Calculated properties

cubic perovskite caesium calcium fluoride / DFT-PBEsol / lowest optical phonon at the zone centre (negative if imaginary): 85.86 cm⁻¹ / mean lattice thermal conductivity at 300 K: 2.413 W/(m K) / mean lattice thermal conductivity at 300 K with a single isotope of each element: 2.424 W/(m K)
Ti5Ga3 (I4/mcm) / DFT (r2SCAN) / volume: 16.2 Å³ per atom; vs experimental value: Ti5Ga3 (P63/mcm): volume = 16.55 Å³/atom (diffraction)
Ag2NiCl4 (Cmmm) / DFT-PBE / largest atomic moment: 1.49 μB / magnetisation: 0.00 T / lead of parallel spins over the best other order: -2 meV per magnetic atom
NaLa5Ti5O18 (R3) / DFT (r2SCAN) / electronic permittivity: 5.55 / lowest optical vibration at Γ: 59 cm⁻¹ / highest vibration at Γ, with the longitudinal shift: 808 cm⁻¹ / mean frequency of the polar vibrations: 103 cm⁻¹
La₂O₄SiTe (Pbcm, #57) / DFT (r2SCAN) / volume: 16.9 Å³ per atom
intermetallic MgPd₃In₂ (P6/mmm, #191) / DFT-PBEsol / magnetic moment: 0.00 μB per atom
cesium copper antimonide Cs₂CuSb (Cmcm, #63) / DFT (r2SCAN) / density: 4.61 g/cm³ / energy above competing phases: 25 meV/atom / cohesive energy: 2.37 eV/atom
Li2RuO4 (Pc) / hybrid DFT (HSE06) / calculated least direct gap: 2.60 eV
Cs4HF3 (Pm-3m) / DFT-PBEsol / volume: 27.0 Å³ per atom
intermetallic Hf₃Rh₅ (Pbam, #55) / DFT (r2SCAN) / share of sunlight that a flat surface absorbs: 44 % / plasmonic quality −ε1/ε2 at 633 nm: 0.00 / reflectance at 633 nm: 56 % / transmittance of daylight through a film 10 nm thick: 21 % / contrast of the reflectance between polarisations at 633 nm: 5 points / ratio of the second-greatest to the greatest of the three principal plasma energies: 0.99
strontium lead nitride Sr₂PbN (Cmcm, #63) / DFT (r2SCAN) / spin polarisation of the current, negative for the minority spin: 0.0 % / lowest plasma frequency of any direction: 0.61 eV / highest plasma frequency in r2SCAN: 5.67 eV / resistivity times mean free path: 33.1 10⁻¹⁶ Ω m² / resistivity times mean free path, along the best axis: 15.9 10⁻¹⁶ Ω m² / resistivity times mean free path, along the worst axis: 612.8 10⁻¹⁶ Ω m²
germanium(IV) sulfide (GeS₂) (P4₂/nmc, #137) / hybrid DFT (HSE06) / calculated least direct gap: 2.44 eV
potassium titanium selenide KTiSe₂ (R3̄m, #166) / DFT-PBE / largest atomic moment: 0.81 μB / magnetisation: 0.00 T / size of the spin polarisation at Fermi level: 0.0 % / lead of parallel spins over the best other order: -1 meV per magnetic atom
NaBF4 (I41/a) / DFT (r2SCAN) / calculated least direct gap: 9.19 eV
silver(I) dicyanamide (AgC₂N₃) (Cmcm, #63) / hybrid DFT (HSE06) / calculated band gap: 3.80 eV
copper(I) orthovanadate (Cu₃VO₄) (I4̄2m, #121) / DD-r2SCANH with spin-orbit coupling / calculated band gap: 1.32 eV; vs experimental value: optical gap = 1.17 eV (roughly, at an unstated temperature, by diffuse reflectance, on a powder)